Computed values

Crystal	Symmetry	Case	measured	Theory	Remark	Result
trigonal RbBiNiCl$_6$	No. 149	-	-	DFT-HSE06	-	theoretical lowest direct bandgap 4.08 eV; theoretical band gap in the presence of spin-orbit coupling 3.91 eV
NaGdHgF6	P3	-	-	DFT-HSE06	-	theoretical lowest direct bandgap 5.58 eV; theoretical band gap in the presence of spin-orbit coupling 5.18 eV
orthorhombic LiCaSb	No. 62	-	-	r2SCAN + spin-orbit coupling	The undoped crystal's own electrons and holes change the coefficient by 10 μV/K or more up to 10¹⁸ per cm³ at 900 K, and the second set's often at heavier doping and lower temperature too. Those values hang on the gap, and on giving electrons and holes the same relaxation time. r2SCAN usually makes a gap too narrow. HSE06 gives these bands a gap of 1.06 eV	intrinsic S$_{aa}$(600 K) 542 μV K⁻¹; intrinsic S$_{aa}$(900 K) 348 μV K⁻¹; thermopower S (undoped, b direction, 600 K) -259 μV K⁻¹; thermopower S (undoped, b direction, 900 K) -174 μV K⁻¹
titanium phosphide deposited on silicon (111)	-	-	-	r2SCAN with HSE06 band edges	this method failed its lab check	n-type Schottky barrier 0.40 eV; p-type Schottky barrier 0.72 eV
rhombohedral ZrSiO$_4$	No. 166	-	ZrSiO4 (I41/amd): volume 10.93 Å³/atom (diffraction)	DFT-PBEsol	-	volume per atom 9 A^3/atom
film of β-WP$_2$ (010) on rhombohedral Ti$_8$C$_5$ (01$\bar{1}$5)	-	-	-	r2SCAN+rVV10	-	ideal work of separation (W$_{sep}$) 3.00 J m⁻²; shortest interatomic distance across the interface 2.39 Å; ΔΦ (film relative to the substrate) 1.19 eV
tetragonal Cu$_4$ZrS$_4$	No. 121	(001) facet, 10.7-Å-thick slab	-	DFT-r2SCAN	-	surface ionization potential 6.0 eV
orthorhombic Cu$_2$CdSiSe$_2$S$_2$	No. 42	temp. 600 K	-	DFT-r2SCAN	-	median mean free path of heat-carrying phonons 41 nm; median group speed of heat-conducting phonon modes 2.1 km/s; median lifetime of heat-carrying phonons 14 ps
orthorhombic BaSrAuN	No. 63	electron transport	-	HSE06 + spin-orbit coupling	-	maximum PF/τ at 300 K 6.0 ×10¹⁰ W/(m K² s); maximum PF/τ at 600 K 14 ×10¹⁰ W/(m K² s); maximum PF/τ at 900 K 20 ×10¹⁰ W/(m K² s)
orthorhombic Ba$_2$YInTe$_5$	No. 36	-	-	revPBE+D3	-	ΔE$_f$ -1.3 eV atom⁻¹
triclinic Cs$_7$NbIn$_3$As$_5$	No. 2	-	-	r2SCAN+rVV10	-	mean Bader charge on cesium atoms 0.71 e; mean Bader charge on niobium atoms 1.25 e; mean Bader charge on indium atoms 0.05 e; mean Bader charge on arsenic atoms -1.27 e
chalcopyrite MgSiAs2	I-42d	temperature: 300, mass of: Si, mass: 116.2	-	Boltzmann equation in r2SCAN, with Si's mass set to 116.2	-	off-diagonal share of the phonon thermal conductivity at 300 K from r2SCAN Boltzmann transport with one atomic species assigned a different mass 0.84 %; r2SCAN BTE 4ph share of heat-carrying phonon scattering at T = 300 K with mass substitution on one element 7.4 %; mean free path Λ$_{50}$ at which the normalized cumulative κ$_{lat}$ reaches 0.5 (r²SCAN BTE, one element's mass modified, T = 300 K) 160.4 nm; lattice thermal conductivity along the a axis at 300 K from the Boltzmann transport equation in r2SCAN with the atomic mass of one element changed 14.63 W/mK; b-direction κ$_{ph}$ at 300 K from the Peierls–Boltzmann equation at the r²SCAN level, with one element assigned a different atomic mass 14.63 W/mK; κ$_{ph}$ ∥ c (300 K, phonon BTE, DFT-r2SCAN, modified mass for one element) 16.01 W/mK